At the mBEEF level, Pt2Ca3Sr2 [C2/m] shows a formation enthalpy of -0.61 eV atom⁻¹.
At the r2SCAN+rVV10 level, Y3Pd3InAl2 [Amm2] shows a formation enthalpy of -0.89 eV atom⁻¹.
At the BEEF-vdW level, Sc3LaAs2P2 [Cmmm] ((1,1) superlattice) (remark: doubtful: it includes the strain energy of another functional's geometry) shows a formation enthalpy of -1.39 eV atom⁻¹.
According to r2SCAN, La3Pt8Ga3 [C2/m] has a formation enthalpy of -1.07 eV atom⁻¹.
At the RPA@r2SCAN level, InIrFeTi [F-43m] shows a formation enthalpy of -0.39 eV atom⁻¹.
When In2Au (Fm-3m) is measured, the formation enthalpy is -18 kcal/mol (298.15 K). At the r2SCAN level, In2Au [Fm-3m] shows a formation enthalpy of -0.31 eV atom⁻¹.
According to BLYP, WHfTiO6 [P1] (remark: doubtful: it includes the strain energy of another functional's geometry) has a formation enthalpy of -2.78 eV atom⁻¹.
At the r2SCAN+rVV10 level, PaSc2Cs2Se6 [C2/m] shows a formation enthalpy of -1.82 eV atom⁻¹.
According to r2SCAN, InTiZrSc [P4/nmm] has a formation enthalpy of -0.22 eV atom⁻¹.
As measured, AlCuNi2 (alloy, Pm-3m) has a formation enthalpy of -155.6 kJ/mol, or -0.4032 eV/atom (high-temperature direct reaction calorimetry). At the RPA@r2SCAN level, AlCuNi2 [P4/mmm] shows a formation enthalpy of -0.35 eV atom⁻¹.
At the r2SCAN+rVV10 level, Li2TeO3 [C2/c] shows a formation enthalpy of -1.80 eV atom⁻¹.
At the r2SCAN level, AlSnSb [P-3m1] shows a formation enthalpy of -0.05 eV atom⁻¹.
At the r2SCAN level, Cu6Pd6La [Immm] shows a formation enthalpy of -0.34 eV atom⁻¹.
According to r2SCAN, NpLi5O6 [C2/m] has a formation enthalpy of -2.46 eV atom⁻¹.
At the PET-OMat-S (machine-learned potential) level, SnNi6Sb [P-6m2] ((1,1) superlattice) shows a formation enthalpy of -0.16 eV atom⁻¹.
According to r2SCAN, CsSnBi [Cmc21] has a formation enthalpy of -0.35 eV atom⁻¹.